Measured properties

## Fe4N (Pm-3m, 5 atoms per cell)
Lab-measured results
volume of the unit cell: 54.66 Å³, or 10.93 Å³ per atom

## CaGa2Ni (Cmcm, Z = 4, 293 K, Guinier X-ray powder diffraction)
Lab-measured results
volume of the unit cell: 292.7 Å³, or 18.29 Å³ per atom

## TlAgSe (Pnma, 12 atoms per cell)
Lab-measured results
volume of the unit cell: 301.3 Å³, or 25.11 Å³ per atom

## Sm2Fe15Cr2 (alloy, R-3m, hexagonal axes, Z = 3, powder XRD)
Lab-measured results
volume of the unit cell: 784.6 Å³, or 13.76 Å³ per atom

## DyCuAl (ZrNiAl type, P-62m, 9 atoms per cell)
Lab-measured results
volume of the unit cell: 172.1 Å³, or 19.13 Å³ per atom

## MgP2H16O10 (I41/acd, Z = 8, diffraction)
Lab-measured results
volume of the unit cell: 2189 Å³, or 9.43 Å³ per atom

## Ga3PO7 (trigonal, R3m, hexagonal axes, Z = 3)
Lab-measured results
volume of the unit cell: 362.2 Å³, or 10.98 Å³ per atom

## MgY2Se4 (Fd-3m, Z = 8, powder XRD)
Lab-measured results
volume of the unit cell: 1549 Å³, or 27.66 Å³ per atom